{"compound": "SiBS4", "space_group": "P1", "method": "r²SCAN+rVV10", "density [g/cm³]": 1.95, "energy above competing phases [meV/atom]": 54, "cohesive energy [eV/atom]": 4.45}
{"compound": "akimotoite (MgSiO3)", "space_group": "R-3", "method": "PW91", "lowest optical phonon at the zone centre (negative if imaginary) [cm⁻¹]": 267.2}
{"compound": "wurtzite MgTe", "space_group": "P63mc", "method": "DFT (PBEsol)", "lowest optical phonon at the zone centre (negative if imaginary) [cm⁻¹]": 36.29, "mean lattice thermal conductivity at 300 K [W/(m K)]": 8.717, "lattice thermal conductivity across the c axis at 300 K [W/(m K)]": 8.144, "lattice thermal conductivity along the c axis at 300 K [W/(m K)]": 9.863, "mean lattice thermal conductivity at 300 K with a single isotope of each element [W/(m K)]": 8.964}
{"compound": "KLiMn2O4", "space_group": "C2/m", "method": "r²SCAN+U+rVV10", "density [g/cm³]": 4.19, "energy above competing phases [meV/atom]": 22}
{"compound": "MgBeCl4", "space_group": "P-42c", "method": "r²SCAN+rVV10", "volume [Å³ per atom]": 23.4}
{"compound": "monoclinic As2Se3", "space_group": "P21/c", "system": "sheet, 2 layers", "method": "PBE0@PBE", "computed band gap [eV]": 3.02, "measured": "bulk As2Se3 (P21/c): band gap 2.1 eV (crystalline)"}
{"compound": "Hf3PdN", "space_group": "Cmcm", "method": "r²SCAN+rVV10", "net magnetic moment [μB per atom]": 0.00}
{"compound": "Hf2Ru3Si", "space_group": "P6_3/mmc", "method": "DFT (r2SCAN)", "formation energy [eV per atom]": -0.66}
{"compound": "HfV2S4", "space_group": "Pmna", "method": "DFT (r2SCAN)", "density [g/cm³]": 5.34, "energy above competing phases [meV/atom]": 17, "cohesive energy [eV/atom]": 5.45}
{"compound": "tetragonal PdBi2", "system": "compare: structure", "method": "RPBE", "volume in RPBE [Å³ per atom]": 26.31, "formation energy in RPBE [eV per atom]": -0.196, "measured": "volume 24.46 Å³/atom (diffraction)"}
{"compound": "Rb2ClF", "space_group": "P4/mmm", "method": "PBEsol+D3", "volume [Å³ per atom]": 29.4}
{"compound": "La3Sn", "space_group": "P63/mmc", "method": "r²SCAN+rVV10", "net magnetic moment [μB per atom]": 0.00}
{"compound": "Ca3ReO6", "space_group": "P2_1/c", "method": "DFT (r2SCAN)", "remark": "the magnetic order is undecided", "net magnetic moment [μB per atom]": 0.00}
{"compound": "Zr5TaC3", "space_group": "P31m", "method": "DFT (r2SCAN)", "formation energy [eV per atom]": -0.66}
{"compound": "Zr2B2C", "space_group": "R-3m", "method": "PBEsol, Reuss's bound at 300 K", "Reuss bulk modulus at 300 K by PBEsol [GPa]": 233.2}
{"compound": "InTe", "space_group": "Fm-3m", "system": "at 3 GPa", "method": "DFT (r2SCAN)", "volume [Å³ per atom]": 28.6, "measured": "InTe (Fm-3m) at ambient pressure: volume 29.22 Å³/atom (diffraction)"}
{"compound": "Hg3CdAs2I2", "space_group": "Pmc2_1", "method": "r²SCAN+rVV10", "hole mass in the heaviest direction [mₑ]": 11.37, "holes' distance to the next band at their edge [eV]": 0.02, "electrons' least distance to the next band, among the states near their edge [eV]": 0.85, "holes' least distance to the next band, among the states near their edge [eV]": 0.00, "distance from the electrons' edge to the other spin's [eV]": 0.00, "distance from the holes' edge to the other spin's [eV]": 0.00}
{"compound": "Rb6OTe2", "space_group": "P-31m", "method": "hybrid DFT (HSE06)", "computed least direct gap [eV]": 1.85}
{"compound": "β-NaVO3", "space_group": "Pnma", "method": "DFT (r2SCAN)", "density [g/cm³]": 2.79, "cohesive energy [eV/atom]": 5.33, "measured": "density 2.877 g/cm³ (β, metamunirite, synthetic, specific gravity)"}
{"compound": "Pt2Cu3", "space_group": "P-3m1", "method": "PET-OMAD-S (machine-learned potential)", "lowest optical phonon at the zone centre (negative if imaginary) [cm⁻¹]": 84.87}
{"compound": "BAl2As2Sb", "space_group": "I-4m2", "method": "DFT (PBEsol)", "lowest optical phonon at the zone centre (negative if imaginary) [cm⁻¹]": 56.24}
{"compound": "Na2PdCl5", "space_group": "P-1", "method": "r²SCAN+rVV10", "electrons' least distance to the next band, among the states near their edge [eV]": 0.15, "holes' least distance to the next band, among the states near their edge [eV]": 0.07}
{"compound": "LiZrCoSn", "space_group": "F-43m", "method": "DFT (PBE)", "density [g/cm³]": 7.32, "energy above competing phases [meV/atom]": -56, "cohesive energy [eV/atom]": 4.49}
{"compound": "Ca2CoFeO6", "space_group": "P2_1/c", "method": "DFT (PBE)", "volume [Å³ per atom]": 10.4}
{"compound": "MgRh6Ge4", "space_group": "P-6m2", "method": "DFT (r2SCAN)", "formation energy [eV per atom]": -0.57}
{"compound": "V2Fe4AlSi", "space_group": "R-3m", "method": "DFT (r2SCAN)", "volume [Å³ per atom]": 11.2}
{"compound": "PtBe", "space_group": "P213", "method": "DFT (r2SCAN)", "computed band gap [eV]": 0.00}
{"compound": "ThNF", "space_group": "R-3m", "method": "hybrid DFT (HSE06)", "computed least direct gap [eV]": 3.29, "measured": "band gap 3.0 eV (approximate experimental value)"}
{"compound": "TlO4Cl", "space_group": "F-43m", "method": "HSE06@PBE", "computed band gap [eV]": 6.42}
{"compound": "Li2YSn", "space_group": "Fm-3m", "method": "DFT (r2SCAN)", "resistivity at 300 K [μΩ cm]": 37.3}
{"compound": "MoO3·H2O", "space_group": "Cmc2_1", "method": "r²SCAN+rVV10", "density [g/cm³]": 3.77, "energy above competing phases [meV/atom]": 0, "cohesive energy [eV/atom]": 4.81, "measured": "H2MoO4 (phase not stated): density 3.112 g/cm³"}
{"compound": "Ca2Fe2N3", "space_group": "C2/m", "method": "DFT (r2SCAN)", "density-of-states mass of the electrons [mₑ]": 3.89, "electron mass in the lightest direction [mₑ]": 1.29, "electron mass in the heaviest direction [mₑ]": 4.27, "electrons' distance to the next band at their edge [eV]": 0.36, "density-of-states mass of the holes [mₑ]": 1.65, "hole mass in the lightest direction [mₑ]": 1.01}